Simulation summary

Compound & Space group & Case & Method & Remark & Result & measured \\
\hline
TiPt8 & No. 139 & at 300 K & r²SCAN & metallic, and in good metals electrons carry most of the heat; the lattice part leaves out scattering by electrons, so may be too high & electronic thermal conductivity LσT at room temperature (Wiedemann–Franz) 60 W m⁻¹ K⁻¹; lattice contribution to the thermal conductivity parallel to a 4.9 W m⁻¹ K⁻¹; b-axis lattice thermal conductivity 4.9 W m⁻¹ K⁻¹; κ_lat (c axis) 5.9 W m⁻¹ K⁻¹ & - \\
LaAg4In2 & I4/mmm & - & r²SCAN & metallic, and in good metals electrons carry most of the heat & electronic thermal conductivity LσT at room temperature (Wiedemann–Franz) 29 W m⁻¹ K⁻¹; ratio of bulk modulus to shear modulus 2.69; compressional wave velocity 3.67 km s⁻¹; shear wave velocity 1.83 km s⁻¹; vm 2.05 km s⁻¹; θD 220 K; minimum lattice thermal conductivity κ_min 0.53 W m⁻¹ K⁻¹ & - \\
LuFe4Al8 & No. 139 & - & r²SCAN & metallic, and in good metals electrons carry most of the heat & κe at room temperature (Wiedemann–Franz, PBEsol) 33 W m⁻¹ K⁻¹; ratio of bulk modulus to shear modulus 1.35; compressional wave velocity 6.67 km s⁻¹; shear wave velocity 4.08 km s⁻¹; vm 4.50 km s⁻¹; θD 551 K; minimum lattice thermal conductivity κ_min 1.4 W m⁻¹ K⁻¹ & - \\
Mg3Ag2Au & No. 123 & - & r²SCAN & metallic, and in good metals electrons carry most of the heat & electronic thermal conductivity LσT at room temperature (Wiedemann–Franz) 140 W m⁻¹ K⁻¹; ratio of bulk modulus to shear modulus 2.27; compressional wave velocity 4.02 km s⁻¹; shear wave velocity 2.12 km s⁻¹; vm 2.37 km s⁻¹; θD 270 K; minimum lattice thermal conductivity κ_min 0.67 W m⁻¹ K⁻¹ & - \\
Sc3Ir2Cu & No. 123 & - & r²SCAN & metallic, and in good metals electrons carry most of the heat & electronic thermal conductivity LσT at room temperature (Wiedemann–Franz) 58 W m⁻¹ K⁻¹; ratio of bulk modulus to shear modulus 2.08; compressional wave velocity 4.90 km s⁻¹; shear wave velocity 2.65 km s⁻¹; vm 2.96 km s⁻¹; θD 344 K; minimum lattice thermal conductivity κ_min 0.87 W m⁻¹ K⁻¹ & - \\
ScHf3C2S2 & No. 156 & - & r²SCAN & metallic, and in good metals electrons carry most of the heat & electronic thermal conductivity LσT at room temperature (Wiedemann–Franz) 21 W m⁻¹ K⁻¹; ratio of bulk modulus to shear modulus 1.33; compressional wave velocity 6.03 km s⁻¹; shear wave velocity 3.69 km s⁻¹; vm 4.08 km s⁻¹; θD 493 K; minimum lattice thermal conductivity κ_min 1.2 W m⁻¹ K⁻¹ & - \\
Ta7Ir & No. 200 & - & r²SCAN & metallic, and in good metals electrons carry most of the heat & electronic thermal conductivity LσT at room temperature (Wiedemann–Franz) 14 W m⁻¹ K⁻¹; ratio of bulk modulus to shear modulus 2.36; compressional wave velocity 4.57 km s⁻¹; shear wave velocity 2.38 km s⁻¹; vm 2.66 km s⁻¹; θD 304 K; minimum lattice thermal conductivity κ_min 0.77 W m⁻¹ K⁻¹ & - \\
Co2AlGe2 & P-3m1 & - & r²SCAN & metallic, and in good metals electrons carry most of the heat & electronic thermal conductivity LσT at room temperature (Wiedemann–Franz) 53 W m⁻¹ K⁻¹; ratio of bulk modulus to shear modulus 2.05; compressional wave velocity 5.88 km s⁻¹; shear wave velocity 3.20 km s⁻¹; vm 3.57 km s⁻¹; θD 449 K; minimum lattice thermal conductivity κ_min 1.2 W m⁻¹ K⁻¹ & - \\
LaMg3Ga2 & No. 12 & - & r²SCAN & metallic, and in good metals electrons carry most of the heat & electronic thermal conductivity LσT at room temperature (Wiedemann–Franz) 20 W m⁻¹ K⁻¹; ratio of bulk modulus to shear modulus 1.54; compressional wave velocity 4.88 km s⁻¹; shear wave velocity 2.88 km s⁻¹; vm 3.19 km s⁻¹; θD 334 K; minimum lattice thermal conductivity κ_min 0.73 W m⁻¹ K⁻¹ & - \\
Li2PtAl & No. 216 & - & r²SCAN & metallic, and in good metals electrons carry most of the heat & electronic thermal conductivity LσT at room temperature (Wiedemann–Franz) 100 W m⁻¹ K⁻¹; ratio of bulk modulus to shear modulus 2.26; compressional wave velocity 4.49 km s⁻¹; shear wave velocity 2.37 km s⁻¹; vm 2.65 km s⁻¹; θD 331 K; minimum lattice thermal conductivity κ_min 0.90 W m⁻¹ K⁻¹ & - \\
Ti2GeSi & No. 11 & at 300 K & r²SCAN & metallic, and in good metals electrons carry most of the heat; the lattice part leaves out scattering by electrons, so may be too high & electronic thermal conductivity LσT at room temperature (Wiedemann–Franz) 27 W m⁻¹ K⁻¹; phonon thermal conductivity 17 W m⁻¹ K⁻¹; κL (isotopically pure) 19 W m⁻¹ K⁻¹; lattice contribution to the thermal conductivity with 100 nm grains 11 W m⁻¹ K⁻¹; thermal diffusivity of the lattice 7.4 mm²/s; constant-volume volumetric heat capacity ρc_v 2.37 MJ/(m³ K); Cv-weighted anharmonic phonon linewidth as % of frequency 0.49 & - \\
Ti4NbN4 & I4/m & - & r²SCAN & metallic, and in good metals electrons carry most of the heat & electronic thermal conductivity LσT at room temperature (Wiedemann–Franz) 19 W m⁻¹ K⁻¹; ratio of bulk modulus to shear modulus 1.71; compressional wave velocity 8.93 km s⁻¹; shear wave velocity 5.12 km s⁻¹; vm 5.69 km s⁻¹; θD 769 K; minimum lattice thermal conductivity κ_min 2.2 W m⁻¹ K⁻¹ & - \\
Sc2Ag3 & I4/mmm & - & r²SCAN & metallic, and in good metals electrons carry most of the heat & electronic thermal conductivity LσT at room temperature (Wiedemann–Franz) 33 W m⁻¹ K⁻¹; ratio of bulk modulus to shear modulus 2.72; compressional wave velocity 4.41 km s⁻¹; shear wave velocity 2.19 km s⁻¹; vm 2.46 km s⁻¹; θD 274 K; minimum lattice thermal conductivity κ_min 0.68 W m⁻¹ K⁻¹ & - \\
YPd2Ge2 & I4/mmm & - & r²SCAN & metallic, and in good metals electrons carry most of the heat & electronic thermal conductivity LσT at room temperature (Wiedemann–Franz) 36 W m⁻¹ K⁻¹; ratio of bulk modulus to shear modulus 3.10; compressional wave velocity 4.65 km s⁻¹; shear wave velocity 2.21 km s⁻¹; vm 2.49 km s⁻¹; θD 282 K; minimum lattice thermal conductivity κ_min 0.73 W m⁻¹ K⁻¹ & - \\
D019 MoRh3 & - & - & r²SCAN & metallic, and in good metals electrons carry most of the heat & electronic thermal conductivity LσT at room temperature (Wiedemann–Franz) 37 W m⁻¹ K⁻¹; ratio of bulk modulus to shear modulus 2.09; compressional wave velocity 6.36 km s⁻¹; shear wave velocity 3.44 km s⁻¹; vm 3.84 km s⁻¹; θD 474 K; minimum lattice thermal conductivity κ_min 1.3 W m⁻¹ K⁻¹ & - \\
PdSn4 & No. 68 & - & r²SCAN & metallic, and in good metals electrons carry most of the heat & κe at room temperature (Wiedemann–Franz, PBEsol) 32 W m⁻¹ K⁻¹; ratio of bulk modulus to shear modulus 2.46; compressional wave velocity 3.52 km s⁻¹; shear wave velocity 1.81 km s⁻¹; vm 2.03 km s⁻¹; θD 209 K; minimum lattice thermal conductivity κ_min 0.48 W m⁻¹ K⁻¹ & Debye temperature = 206 K (orthorhombic Ccca, single crystal, calorimetric, low-temperature specific heat) \\